| compound | space group | case | functional | remark | result | observed |
|---|---|---|---|---|---|---|
| BaRu2O6 | Pbam | - | DFT-r2SCAN | - | Néel transition temperature 601 K; T_MF 891 K; Weiss temperature θ_W -829 K; total magnon bandwidth W_mag 210 meV; maximum magnon velocity 96 km s⁻¹; lowest spin-wave speed c_min 56 km s⁻¹ | - |
| triclinic C2H6NI2 | P-1 | - | r2SCAN+rVV10 | - | average Bader volume of C 8.0 Å3; average Bader volume of H 5.1 Å3; average Bader volume of N 10.1 Å3; average Bader volume of I 49.2 Å3 | - |
| tetragonal Sr2GaTaO6 (strontium gallium tantalate) | I4/m | - | DFT-PBEsol | - | cell parameter a 5.549 Å; c-axis lattice parameter 7.935 Å; ρ 7.093 g/cc; average distance from each atom to its closest neighbor 2.106 Å | a = 5.575, c = 7.895 Å (298 K, diffraction) |
| monoclinic Al4InCuSe8 | C2 | - | DFT-r2SCAN | - | single-crystal elastic constant C44 35.3 GPa; single-crystal elastic constant C55 16.3 GPa; single-crystal elastic constant C66 35.3 GPa; single-crystal elastic constant C15 1.0 GPa; single-crystal elastic constant C25 -0.1 GPa; single-crystal elastic constant C35 -1.0 GPa | - |
| Ta5In | C2/m | V substituting for Ta (site 1 of 3), 1 in 20 | DFT-HSE06 | - | substitutional energy -0.03 eV | - |
| monoclinic GaCd2AgSe4 | Cm | - | r2SCAN+rVV10 | - | number of electrons in occupied 4p states per Ga atom 1.7; number of electrons in occupied 4p states per Se atom 4.9; VBM-referenced center of mass of the occupied Se 4p partial DOS -2.89 eV | - |
| rhombohedral Sc2GeS | R-3m | (0001) surface, half a plane of S termination above Sc | DFT-r2SCAN | - | directionally averaged tensile surface stress -1.4 N/m | - |
| orthorhombic CoTaSi | Pnma | neutral Vac_{Ta}, 24-atom cell | r2SCAN+rVV10 | - | D(E) averaged from about 0.4 eV below to about 0.4 eV above E_F 0.571 states/eV per atom | - |
| Ni3Sn4(001) [C2/m]/magnesium germanium arsenide (001) [I-42d] | - | - | r2SCAN+rVV10 with HSE06 band edges | this method failed a lab check: a barrier's change between two metals on one substrate | n-type Schottky barrier 1.03 eV; p-type Schottky barrier 0.48 eV | - |
| monoclinic Bi2Sr4O | P21/m | conduction-band electrons | r2SCAN with spin–orbit coupling | The undoped crystal's own electrons and holes change the coefficient by 10 μV/K or more up to 10¹⁸ per cm³ at 600 K and up to 10¹⁹ at 900 K, and the second set's often at heavier doping and lower temperature too. Those values hang on the gap, and on giving electrons and holes the same relaxation time. r2SCAN usually makes a gap too narrow. HSE06 gives these bands a gap of 0.14 eV | peak relaxation-time-normalized power factor at 300 K with S at least 100 μV K⁻¹ in absolute value 1.0 ×10¹⁰ W/(m K² s); peak relaxation-time-normalized power factor at 600 K with S at least 100 μV K⁻¹ in absolute value 3.7 ×10¹⁰ W/(m K² s) | - |
| orthorhombic Cr3W | Cmcm | - | DFT-r2SCAN | - | magnitude of the spin contribution to the tungsten magnetic moment in the presence of SOC 0.69 μ_B; net μ_spin (SOC) 0.09 μB per formula unit | - |
| rhombohedral Al2ZnPt4Y | R-3m | - | DFT-r2SCAN | - | optical dielectric constant (real part, 633 nm) -12; imaginary part of the dielectric function at 633 nm 22 | - |
| orthorhombic Cr7C5 | Pnma | - | DFT-PBEsol | - | magnetic moment 0.00 Bohr magnetons per atom | - |
| tetragonal IrSr2LiO6 | I4/m | - | DFT-r2SCAN | - | bulk modulus 99 GPa | - |
| SiP | R3m | - | MACE-MPA-0+D3(BJ) (machine-learned potential) | - | formation energy -0.19 eV atom⁻¹ | SiP (Cmc21): formation enthalpy -0.321 eV/atom (298 K, relative to white phosphorus) |
| rhombohedral Co4P4Se3S | R3 | - | PET-OMat-S+D3(BJ) (machine-learned potential) | - | G_VRH 114.7 GPa; Hill-averaged Young's modulus 275.8 GPa; highest phonon frequency at q = 0 for the cell used in the calculation 431.4 cm⁻¹; energy relative to the composition-weighted average of CoPS and CoPSe in their P213 forms 11.08 meV per atom; Poisson's ratio ν_H in the Hill approximation 0.203; v_L (polycrystal) 6.971 km s⁻¹ | - |
| monoclinic IrSiTe | P21/c | p-type carriers | r2SCAN with spin–orbit coupling | The undoped crystal's own electrons and holes change the coefficient by 10 μV/K or more up to 10¹⁸ per cm³ at 900 K, and the second set's often at heavier doping and lower temperature too. Those values hang on the gap, and on giving electrons and holes the same relaxation time. r2SCAN usually makes a gap too narrow. HSE06 gives these bands a gap of 1.51 eV | (PF/τ)_max (300 K) 26 ×10¹⁰ W/(m K² s); (PF/τ)_max (600 K) 60 ×10¹⁰ W/(m K² s); (PF/τ)_max (900 K) 83 ×10¹⁰ W/(m K² s) | - |
| tetragonal Sc2Ba3O5F2 | I4/mmm | - | DFT-r2SCAN | - | B/G 2.16; speed of longitudinal sound waves 5.47 km s⁻¹; transverse sound velocity 2.93 km s⁻¹; Debye sound velocity v_D 3.27 km s⁻¹; Debye temperature 387 K; theoretical minimum κ_L 0.99 W/(m K) | - |
| rhombohedral RuV2C | R-3m | - | DFT-r2SCAN | - | spectral position of the reflectivity minimum 580 nm; R at the reflectance dip 61 % | - |
| trigonal AlMoGe | P3212 | - | DFT-r2SCAN | - | bulk modulus 176 GPa | - |
| GaInSb (11.1% Ga) | F-43m | statistically disordered mixed crystal | DFT-HSE06 | - | calculated E_g^SOC 0.15 eV; calculated bandgap bowing coefficient b 0.38 eV | - |
| rhombohedral Al3Pd4Hf | R-3m | - | DFT-r2SCAN | - | reflectance at 450 nm 43 %; reflectance at 550 nm 56 %; reflectance at 633 nm 52 %; reflectance at 650 nm 52 % | - |
| Ag2ZrBr6 | R-3 | - | r2SCAN+rVV10 | - | average volume per atom 28.3 Å^3/atom | - |
| Ge29S22Sb12Se37 glass | - | - | r2SCAN+rVV10 | a learned potential made the glass | mass density 4.26 g/cc | - |
| As6Ge37Se57 glass | - | - | r2SCAN with HSE06's shift | a learned potential made the glass | real part of the refractive index at 1550 nm 2.846 | - |
| rhombohedral Ni9Mg2Y | R-3m | neutral Vac_{Ni}, site 6c at 0 0 0.33, Ni-rich | DFT-r2SCAN | - | formation energy without structural relaxation 1.11 eV; ΔM_tot -0.4 μ_B | - |
| rhombohedral Ag3Ca4Si | R-3m | - | DFT-r2SCAN | - | bulk modulus 43 GPa | - |
| orthorhombic SrSi6N8 | Imm2 | P_{N}, site 4c at 0.21 0 0.56, in the growth that favours it most | r2SCAN with HSE06 band edges | - | formation energy E_f of the defect with charge +2 for a Fermi level at the top of the valence band 0.40 eV; formation energy E_f of the defect with charge +1 for a Fermi level at the top of the valence band 0.65 eV; formation energy E_f of the defect with charge 0 for a Fermi level at the top of the valence band 1.79 eV | - |
| tetragonal Bi2ZnTiO6 (bismuth zinc titanate) | P4mm | - | DFT-r2SCAN | - | calculated minimum vertical band gap in the presence of SOC 2.34 eV | - |
| monoclinic Y2RaF8 | C2/m | (130) surface | DFT-r2SCAN | - | γ_surf 0.62 J m⁻² | - |
| rhombohedral SnPtRu2Sc4 | R-3m | - | DFT-r2SCAN | - | single-crystal elastic constant C11 206 GPa; single-crystal elastic constant C12 107 GPa; single-crystal elastic constant C13 93.1 GPa; single-crystal elastic constant C33 209 GPa; single-crystal elastic constant C44 49.5 GPa; single-crystal elastic constant C14 -14.4 GPa | - |
| rhombohedral Au3Na2RbAs2 | R-3m | - | r2SCAN+rVV10 shifted to the HSE06 gap | - | calculated absorption onset energy minus bandgap 0.05 eV; direct absorption edge (α = 10 μm⁻¹) 1.34 eV; direct absorption coefficient at 589 nm 45 per μm; η_max of an ideal 0.5 μm thick solar cell (direct transitions only) 18.8 % | - |